Calculated properties

HSE06 hybrid DFT predicts that Zn3H2Cl4 [Fdd2] has a calculated minimum vertical gap between the valence and conduction bands of 6.05 eV.
r2SCAN+U+rVV10 predicts that Na3CrCl5 [Cmmm] has a crystallographic density D_x of 2.33 g/cm^3 and an E_hull (compound itself excluded from the hull) of 98 meV atom⁻¹.
r2SCAN meta-GGA gives PtInGa [P4/nmm] a width of the energy window where the principal components of Re ε differ in sign of 0.00 eV, a CIE 1976 a,b chroma of 29, a L* value of 85, a CIE a* of 2, a color coordinate b* of 29 and a lowest of the three principal plasma energies of 7.36 eV.
r2SCAN meta-GGA predicts that Be3Co2Lu [P6/mmm] has a modulus of rigidity (G) of 28 GPa and a Young modulus of 78 GPa.
DFT (PBEsol) predicts that tetragonal LaC2 [I4/mmm] (at 12 GPa) has a V/N of 14.9 A^3/atom. Experimentally, LaC2 (I4/mmm) at ambient pressure has a volume of 16.95 Å³/atom (diffraction).
r2SCAN meta-GGA predicts that VThO4F [Cmce] has a ΔE_f of -3.44 eV per atom.
r2SCAN meta-GGA predicts that Bi(BF4)F2 [P1] has a high-frequency relative permittivity of 2.56.
r2SCAN+rVV10 predicts that Ba2H2O [Pnma] has a crystallographic density D_x of 4.68 g/cm^3, an E_hull (compound itself excluded from the hull) of 161 meV atom⁻¹ and a cohesive energy per atom of 3.76 eV per atom.
r2SCAN+rVV10 predicts that WSeS [R-3m] has a total magnetic moment per atom of 0.00 μ_B/atom.
r2SCAN meta-GGA predicts that YCsO2 [P63/mmc] has a total magnetic moment per atom of 0.00 μ_B/atom.
r2SCAN meta-GGA gives rock-salt LiH a V/N of 8.0 A^3/atom. Experimentally, LiH (Fm-3m) has a volume of 8.16 Å³/atom (diffraction).
r2SCAN meta-GGA gives BeMgAs2 [C2/m] a total magnetic moment per atom of 0.00 μ_B/atom.
PET-OMat, quasi-harmonic to first order, on a structure that the potential relaxed and DFT didn't predicts that Re2Tb2C3 [C2/m] has a mean linear thermal expansivity at room temperature calculated with a machine-learned force field (MLFF) of 6.3 ppm/K, a mean linear thermal expansion coefficient from 300 to 1000 K predicted by a machine-learning potential of 7.2 ppm/K, a MLIP-predicted mode-averaged Gruneisen parameter at room temperature of 1.31 and a MLIP-predicted isochoric thermal pressure coefficient at room temperature of 2.94 MPa/K.
r2SCAN+rVV10 gives PdK2Te2 [Immm] a crystallographic density D_x of 4.58 g/cm^3, an E_hull (compound itself excluded from the hull) of -36 meV atom⁻¹ and a cohesive energy per atom of 3.19 eV per atom.
HSE06 hybrid DFT predicts that BaGe2Cl6 [P-3] has a calculated minimum vertical gap between the valence and conduction bands of 4.76 eV.
a learned potential, quasi-harmonic to first order, on a structure that the potential relaxed and DFT didn't gives Ga5Ni [I4/mcm] a mean linear thermal expansivity at room temperature calculated with a machine-learned force field (MLFF) of 18.0 ppm/K, a MLIP-predicted mode-averaged Gruneisen parameter at room temperature of 1.78, a MLIP-predicted isochoric thermal pressure coefficient at room temperature of 4.44 MPa/K, an axial thermal expansivity along a at room temperature using a machine-learned force field of 20.6 ppm/K, an α_b (300 K, MLIP) of 20.6 ppm/K and a linear thermal expansion coefficient α_c at room temperature calculated with a machine learning interatomic potential of 12.7 ppm/K.